DFT results

[a learned potential, quasi-harmonic to first order, on a structure that the potential relaxed and DFT didn't] orthorhombic Na4Mg4Bi3Sb (Pmc2_1): mean linear thermal expansion at 300 K by a learned potential = 21.1 10⁻⁶/K, mean Grüneisen parameter at 300 K by a learned potential = 1.34, thermal pressure coefficient at 300 K by a learned potential = 1.97 MPa/K, thermal expansion along a at 300 K by a learned potential = 20.3 10⁻⁶/K, thermal expansion along b at 300 K by a learned potential = 13.1 10⁻⁶/K, thermal expansion along c at 300 K by a learned potential = 29.8 10⁻⁶/K
[r²SCAN+rVV10] orthorhombic chromium oxide hydroxide (Pnma): largest atomic moment = 2.36 μB, magnetisation = 0.00 T, lead of parallel spins over the best other order = -9 meV per magnetic atom
[LDA] alpha-NiS (P63/mmc), -2.4% uniaxial strain along [1-100]: volume = 12.4 Å³ per atom [experimental value: unstrained NiS (P63/mmc): volume = 13.60 Å³/atom (diffraction)]
[GW (G0W0 from r²SCAN)] rhombohedral rubidium strontium fluoride (R-3): computed band gap = 10.09 eV
[PBE] CuS2 (Pa-3): density = 4.30 g/cm³, energy above competing phases = 36 meV/atom, cohesive energy = 3.31 eV/atom, states at Fermi level = 0.50 per eV per atom [experimental value: density = 4.24 g/cm³ (pyrite type)]
[PET-OMAD-S+D3(BJ) (machine-learned potential)] BiSbTe3 (C2/m), sheet, 2 layers: cleavage energy = 0.76 J/m²
[AM05] TaNbMo (P3m1) (remark: doubtful): mean Fermi velocity = 4.894 10⁵ m/s
[HSE06] rhombohedral NaBa3TaO6 (R-3c): computed least direct gap = 4.93 eV
[r²SCAN+rVV10] orthorhombic CsMn2Be2As3 (Pmma): energy of formation = -0.44 eV per atom
[PBE] tetragonal B2NAs (P-4m2), -3% uniaxial strain parallel to [110]: energy relative to the unstrained cell = 9.059 meV/atom, uniaxial stress, positive in tension = -9.947 GPa
[r2SCAN] orthorhombic CsK3AuBi (Cmcm): density = 4.56 g/cm³, energy above competing phases = 53 meV/atom, cohesive energy = 1.91 eV/atom
[r²SCAN, from the optical spectrum] tetragonal PdPtGa4 (P4/mmm): plasma energy of the free electrons = 8.35 eV